First-principles data

According to r²SCAN+rVV10, RbPdTe [P4/nmm] has a mass density of 5.98 g/cm³, an E_hull (compound itself excluded from the hull) of 166 meV per atom, a cohesive energy Ec of 3.21 eV atom⁻¹ and a N(EF) of 0.69 per eV per atom.

At the PBE+D3(BJ) level, AlB5P6 [Amm2] (at 0.5 GPa) shows an a of 6.727 Å, a length of lattice vector b of 3.275 Å, a unit-cell edge length c of 17.48 Å, a mass density of 2.301 g/cm³, a mean nearest-neighbour distance of 1.880 Å and a shortest B–neighbor distance in the first coordination shell of 1.785 Å.

At the DFT (PBE) level, B2 ScCo shows a max. atomic moment of 0.46 Bohr magnetons, a μ0M of 0.00 T, a magnitude of the spin polarization at the Fermi level of 0.0 % and a min(E_non-FM) − EFM of -5 meV per magnetic atom.

At the rVV10 level, WMoSTe3 [P3m1] (+2% uniaxial deformation along [1-100]) shows a strain-induced change in total energy of 3.742 meV per atom and a uniaxial stress σ (positive in tension) of 2.430 GPa.

According to DFT-LDA, Hf2ZrGeO8 [Cm] (constrained to the Hf2TiGeO8 lattice) (remark: doubtful) has a mh* (harmonic average over directions) of 4.422 m0.

According to DFT (PBE), an isolated sheet of lead(II) oxide (uniaxial strain of +2% parallel to the shortest primitive vector, no Poisson relaxation) has a strain-induced change in total energy of 1.054 meV per atom and a uniaxial membrane stress (negative in compression) of 0.474 N/m.

At the DFT (r2SCAN) level, NaLiHg2 [Fm-3m] shows a magnetic moment of 0.0 μ_B/atom.

At the SCC-DFTB (tight binding) level, hcp Ag [P63/mmc] (+1% uniaxial strain along [1-100]) shows a V/N of 19 Å³ per atom. When unstrained Ag (P63/mmc) is measured, the volume is 17.81 Å³/atom (diffraction).